First-principles data

1. orthorhombic VWSi4 (space group Cmmm, No. 65): DFT (r2SCAN) longitudinal sound velocity vl (polycrystalline) 7.766 km s⁻¹, polycrystalline transverse sound velocity 4.889 km s⁻¹, ΘD (elastic) 680.8 K
2. trigonal Y3MgTl2 (space group P-3m1, No. 164): DFT-PBEsol longitudinal sound velocity vl (polycrystalline) 3.651 km s⁻¹, polycrystalline transverse sound velocity 1.985 km s⁻¹, ΘD (elastic) 222.9 K
3. tetragonal Ca2MoWO8 (space group I-4, No. 82): DFT-PBE longitudinal sound velocity vl (polycrystalline) 4.840 km s⁻¹, polycrystalline transverse sound velocity 2.578 km s⁻¹, ΘD (elastic) 360.3 K
4. half-Heusler ZrCoAs: PET-OMAD-S (machine-learned potential) longitudinal sound velocity vl (polycrystalline) 5.753 km s⁻¹, polycrystalline transverse sound velocity 3.214 km s⁻¹, ΘD (elastic) 421.8 K
5. tetragonal LuTiH4 (space group P4/mmm, No. 123): DFT-PBEsol longitudinal sound velocity vl (polycrystalline) 5.173 km s⁻¹, polycrystalline transverse sound velocity 2.833 km s⁻¹, ΘD (elastic) 461.4 K
6. zinc-blende GaAs (space group F-43m, No. 216), -1.5% (001) biaxial strain: DFT-PBEsol longitudinal sound velocity vl (polycrystalline) 4.976 km s⁻¹, polycrystalline transverse sound velocity 2.842 km s⁻¹, ΘD (elastic) 333.9 K; vs measured: unstrained GaAs (F-43m): longitudinal speed of sound 5150 m/s, transverse speed of sound 3.35 km/s (300 K); unstrained GaAs (zinc blende, F-43m): Debye temperature 360 K (calorimetric)
7. B3 AlAs: DFT-PBE longitudinal sound velocity vl (polycrystalline) 5.790 km s⁻¹, polycrystalline transverse sound velocity 3.332 km s⁻¹, ΘD (elastic) 384.2 K; vs measured: longitudinal speed of sound 5.7 km/s (approximate, derived from GaAs/AlAs superlattice line frequencies with elastic model, along growth axis, Raman folded acoustic phonons), Debye temperature 417 K (cubic, 300 K)
8. cubic LaPb3 (space group Pm-3m, No. 221): PET-OMAD-S (machine-learned potential) longitudinal sound velocity vl (polycrystalline) 2.291 km s⁻¹, polycrystalline transverse sound velocity 0.902 km s⁻¹, ΘD (elastic) 98.51 K
9. Ga2TeS2 (space group P1): DFT-PBE longitudinal sound velocity vl (polycrystalline) 3.455 km s⁻¹, polycrystalline transverse sound velocity 2.000 km s⁻¹, ΘD (elastic) 220.3 K
10. tetragonal B3N2P (space group I-4m2, No. 119), +1% (100) biaxial strain: DFT-PBEsol longitudinal sound velocity vl (polycrystalline) 13.37 km s⁻¹, polycrystalline transverse sound velocity 8.678 km s⁻¹, ΘD (elastic) 1433 K
11. zinc-blende BP (space group F-43m, No. 216), -1.5% (001) biaxial strain: DFT-PBEsol longitudinal sound velocity vl (polycrystalline) 11.53 km s⁻¹, polycrystalline transverse sound velocity 7.397 km s⁻¹, ΘD (elastic) 1078 K; vs measured: unstrained BP (F-43m): Debye temperature 985 K
12. face-centered cubic Au: EAM (force field) longitudinal sound velocity vl (polycrystalline) 3.196 km s⁻¹, polycrystalline transverse sound velocity 1.283 km s⁻¹, ΘD (elastic) 165.4 K; vs measured: longitudinal speed of sound 3240 m/s (293 K, hard drawn), transverse speed of sound 1190 m/s, or 1.19 km/s (fcc), Debye temperature 155 K (single crystal, from elastic constants, from literature single-crystal elastic constants)